Computed values

At the HSE06 level, Li2PbCl6 (P-31m) shows a calculated Eg of 1.84 eV.

According to HSE06, Li3CuBr3Cl (P3m1) has a calculated Eg of 3.44 eV.

According to HSE06, CsAgSnF6 (P312) has a calculated Eg of 4.64 eV.

According to HSEsol, BeZrSi (P63/mmc) has a calculated Eg of 0.00 eV.

Measurements on GaAl3O6 (alloy, R-3c) find a band gap of 7.88 eV (film, XPS energy-loss onset). According to PBE, GaAl3O6 (R3) has a calculated Eg of 4.84 eV.

At the vdW-DF-C09 level, Al2NP (R3m) ((0001) plane strained biaxially by -2.4%, remaining dimensions unchanged) shows a calculated Eg of 0.00 eV.

At the PBEsol level, BaCO3 (R3m) (+4.5% [0001] uniaxial strain) shows a calculated Eg of 4.37 eV.

According to r2SCAN, K3AgSnS4 (P2_1) has a calculated Eg of 2.26 eV.

According to HSE06, NaClO2 (C2/c) has a calculated Eg of 4.25 eV.

When TiSi2 (face-centred orthorhombic, Fddd) is measured, the band gap is 0 eV (a metal, no gap). According to PBEsol, TiSi2 (Fm-3m) has a calculated Eg of 0.00 eV.

According to r2SCAN, Mg2Pt (Fm-3m) has a calculated Eg of 0.00 eV.

At the PBEsol level, rock-salt BaTe (Fm-3m) shows a calculated Eg of 1.45 eV.